Calculated properties

r2SCAN meta-GGA gives La3In3Al2 (Cmcm) a Vzz at the Al nucleus of 0.73 ×10²¹ V/m², an Al-site field-gradient asymmetry parameter of 0.44, an Al NQCC (absolute value) of 2.60 MHz and a highest-frequency Al NQR line of 0.755 MHz.

r2SCAN meta-GGA predicts that Mg5GaSn (P4/mmm) has a Vzz at the Ga nucleus of 5.91 ×10²¹ V/m², a Ga-site field-gradient asymmetry parameter of 0.00, a Ga NQCC (absolute value) of 24.4 MHz, a highest-frequency Ga NQR line of 12.2 MHz, a Vzz at the Sn nucleus of -2.73 ×10²¹ V/m² and a Sn-site field-gradient asymmetry parameter of 0.00.

r2SCAN meta-GGA predicts that La3N2Se (P-3m1) has a Vzz at the N nucleus of 0.44 ×10²¹ V/m², a N-site field-gradient asymmetry parameter of 0.00, a N NQCC (absolute value) of 0.215 MHz, a highest-frequency N NQR line of 0.161 MHz, a Vzz at the Se nucleus of 3.12 ×10²¹ V/m² and a Se-site field-gradient asymmetry parameter of 0.00.

r2SCAN meta-GGA predicts that ordered LaGe0.5Si0.5 (Cmc21) has a Vzz at the Ge nucleus of -9.89 ×10²¹ V/m², a Ge-site field-gradient asymmetry parameter of 0.64, a Ge NQCC (absolute value) of 46.8 MHz, a highest-frequency Ge NQR line of 7.55 MHz, a Vzz at the Si nucleus of -3.97 ×10²¹ V/m² and a Si-site field-gradient asymmetry parameter of 0.60.

r2SCAN+rVV10 predicts that SrLa2GeN (P4/mmm) has a Vzz at the N nucleus of 1.89 ×10²¹ V/m², a N-site field-gradient asymmetry parameter of 0.00, a N NQCC (absolute value) of 0.934 MHz and a highest-frequency N NQR line of 0.701 MHz.

r2SCAN+rVV10 predicts that Mg2In2S5 (P-3m1) has a Vzz at the Mg nucleus of 0.25 ×10²¹ V/m², a Mg-site field-gradient asymmetry parameter of 0.00, a Mg NQCC (absolute value) of 1.19 MHz, a highest-frequency Mg NQR line of 0.356 MHz, a Vzz at the In nucleus of -11.3 ×10²¹ V/m² and an In-site field-gradient asymmetry parameter of 0.00.

r2SCAN meta-GGA predicts that Zr5Al3 (P63/mcm) has a Vzz at the Al nucleus of 1.17 ×10²¹ V/m², an Al-site field-gradient asymmetry parameter of 0.58, an Al NQCC (absolute value) of 4.14 MHz and a highest-frequency Al NQR line of 1.17 MHz.

r2SCAN meta-GGA gives TaNiRuRh (Pmmm) a Vzz at the Rh nucleus of 4.68 ×10²¹ V/m² and a Rh-site field-gradient asymmetry parameter of 0.37.

r2SCAN+U gives LiFePO4 (Pnma) a Vzz at the Li nucleus of 0.131 ×10²¹ V/m², a Li-site field-gradient asymmetry parameter of 0.85, a Li NQCC (absolute value) of 0.127 MHz, a highest-frequency Li NQR line of 0.071 MHz, a Vzz at the Fe nucleus of 19.7 ×10²¹ V/m² and a Fe-site field-gradient asymmetry parameter of 0.19. As measured, it has a field gradient asymmetry of 0.77 (for Fe, at 4.2 K, by Mössbauer spectroscopy, on a powder).

r2SCAN+rVV10 predicts that C3H10ClN3S (P-1) has a Vzz at the S nucleus of 21.5 ×10²¹ V/m², a S-site field-gradient asymmetry parameter of 0.06, a S NQCC (absolute value) of 36.0 MHz, a highest-frequency S NQR line of 18.0 MHz, a Vzz at the Cl nucleus of -1.57 ×10²¹ V/m² and a Cl-site field-gradient asymmetry parameter of 0.86.

r2SCAN meta-GGA predicts that Au5Sb (C2/m) has a Vzz at the Sb nucleus of 5.20 ×10²¹ V/m², a Sb-site field-gradient asymmetry parameter of 0.23, a Sb NQCC (absolute value) of 68.3 MHz and a highest-frequency Sb NQR line of 20.3 MHz.

r2SCAN+rVV10 gives AgAlBrCl3 (P1) a Vzz at the Br nucleus of 22.7 ×10²¹ V/m², a Br-site field-gradient asymmetry parameter of 0.98, a Br NQCC (absolute value) of 170 MHz and a highest-frequency Br NQR line of 97.4 MHz.